Reported measurements

Task: give the experimental result for GePt (Pnma, Z = 4, diffraction).
Answer: unit-cell volume 129.2 Å³, or 16.14 Å³ per atom

Q: What unit-cell volume has been measured for YAgSn (P63mc, 6 atoms per cell, polycrystal, X-ray diffraction)?
A: 140 Å³, or 23.34 Å³ per atom.

Task: give the experimental result for Bi6Cl3O7F (Pnma, Z = 4, diffraction).
Answer: unit-cell volume 1208 Å³, or 17.76 Å³ per atom

Task: give the experimental result for NH4Br (γ (B25), P4/nmm, 12 atoms per cell, 173 K).
Answer: unit-cell volume 132 Å³, or 11.00 Å³ per atom

Q: What unit-cell volume has been measured for PdBi2 (body-centred tetragonal beta phase, I4/mmm, 6 atoms per cell)?
A: 146.7 Å³, or 24.46 Å³ per atom.

Q: What unit-cell volume has been measured for Be (P63/mmc, 2 atoms per cell, 347 K, diffraction)?
A: 16.24 Å³, or 8.12 Å³ per atom.

Task: give the experimental result for HoRhIn (P-62m, 9 atoms per cell, X-ray diffraction).
Answer: unit-cell volume 186.5 Å³, or 20.72 Å³ per atom

Q: What unit-cell volume has been measured for CdSe (zinc blende, F-43m, Z = 4, parallel to surface, X-ray diffraction)?
A: 224.5 Å³, or 28.07 Å³ per atom.

Q: What unit-cell volume has been measured for SnO2 (rutile, P42/mnm, Z = 2)?
A: 71.61 Å³, or 11.94 Å³ per atom.

Task: give the experimental result for Cu3Se2 (umangite, P-421m, 10 atoms per cell).
Answer: unit-cell volume 175.4 Å³, or 17.54 Å³ per atom

Q: What unit-cell volume has been measured for UCo2 (Fd-3m, Z = 8, diffraction)?
A: 339.8 Å³, or 14.16 Å³ per atom.

Q: What unit-cell volume has been measured for CeSiBO5 (P31, 24 atoms per cell, diffraction)?
A: 272.3 Å³, or 11.34 Å³ per atom.

Q: What unit-cell volume has been measured for Ni3Al (L12, Pm-3m, 4 atoms per cell, polycrystal, X-ray diffraction)?
A: 45.4 Å³, or 11.35 Å³ per atom.

Q: What unit-cell volume has been measured for Ca2VN3 (C2/c, Z = 8, 293 K, diffraction)?
A: 676.4 Å³, or 14.09 Å³ per atom.

Task: give the experimental result for SrCaSiO4 (Pna21, 84 atoms per cell, diffraction).
Answer: unit-cell volume 1110 Å³, or 13.21 Å³ per atom

Q: What unit-cell volume has been measured for CeIr4B4 (NdCo4B4 type, P42/n, 18 atoms per cell, X-ray diffraction)?
A: 231.8 Å³, or 12.88 Å³ per atom.